First-principles data

[HSE06] stannous sulfate (001) surface (space group #62), O-terminated, with O and S beneath, from the bulk band edges: surface EA = 2.89 eV
[r²SCAN] Sc3Ti2TaN6 (scandium titanium tantalum nitride) (space group #12): (ρλ)_max (worst transport axis) = 11.5 ×10⁻¹⁶ Ω m²
[r²SCAN+U] CaGeO5V (space group #15): net magnetic moment μ = 0.00 Bohr magnetons per atom
[HSE06+D3] Bi2OS2 (space group #129), +4.5% shear strain between [001] and [100] (remark: without LO-TO splitting): top zone-centre optical mode = 498 cm-1
[HSE06] Al5AsSb4 (space group #160), at 1.5 GPa: lowest q = 0 optical phonon frequency ν_opt (minus sign if imaginary) = 40.56 cm-1
[r²SCAN] TiMo2AlC2 (titanium molybdenum aluminum carbide) (space group #194): modulus of elasticity in shear = 139 GPa, E-modulus = 349 GPa, Poisson coefficient = 0.25, ρ = 6.67 g/cm3, bulk modulus B = 233 GPa, A_U = 0.07
[PBEsol] powellite (calcium molybdate), +2% biaxial strain in the (110) plane (remark: without LO-TO splitting): top zone-centre optical mode = 876 cm-1; vs measured: unstrained CaMoO4 (I41/a): highest zone-centre phonon 877 cm⁻¹ (Raman spectroscopy)
[r²SCAN] intermetallic Mg2CuZn (space group #63): width of the hyperbolic frequency range = 0.00 eV, avg. Im ε_inter for λ from 800 to 2500 nm = 72
[r²SCAN+rVV10] vanadium dioxyfluoride (space group #62), at 300 K: wavenumber below which vibrational modes carry 50% of the heat current = 92 cm-1, wavenumber below which vibrational modes carry 90% of the heat current = 479 cm-1
[r²SCAN] intermetallic PtGa5 (space group #140): elastic stiffness C11 = 171 GPa, elastic stiffness C12 = 37.1 GPa, elastic stiffness C13 = 61.0 GPa, elastic stiffness C33 = 252 GPa, elastic stiffness C44 = 41.6 GPa, elastic stiffness C66 = 52.1 GPa
[r²SCAN] Sc6MnGa2 (space group P-62m): volume dependence of the magnetic moment, ∂ln m/∂ln V = 0.63, bulk modulus B = 69.8 GPa
[HSE06] LiTbO2 (lithium terbium oxide) (space group #62), electrons in the conduction band: highest power factor normalised by the relaxation time at 300 K = 8.9 ×10¹⁰ W/(m K² s), highest power factor normalised by the relaxation time at 600 K = 23 ×10¹⁰ W/(m K² s), highest power factor normalised by the relaxation time at 900 K = 42 ×10¹⁰ W/(m K² s)
[HSE06] intermetallic Zr3CoZn2 (space group #123) (remark: not the ground state; doubtful): lowest q = 0 optical phonon frequency ν_opt (minus sign if imaginary) = 58.57 cm-1
[r²SCAN] MgTa2B6 (magnesium tantalum boride) (space group #191): Ta NQCC (absolute value) = 875 MHz, highest ν_NQR(Ta) = 188 MHz, principal EFG component V_zz at the B site = 0.32 ×10²¹ V/m², quadrupole asymmetry parameter for boron = 0.17, B NQCC (absolute value) = 0.313 MHz, highest ν_NQR(B) = 0.157 MHz
[HSE06] O_N at the Pt(311)/GaN(10-10) interface, 2.02×10¹⁴ per cm² (remark: a lone dopant may differ; an idealized interface; the same calculation in r2SCAN failed its lab check on Si and Ge): dopant-induced shift of the electron Schottky barrier = -0.57 eV
[r²SCAN+rVV10] In2O3 (0001) (corundum structure) covered by Pt (111): interlayer distance at the interface = 2.23 Å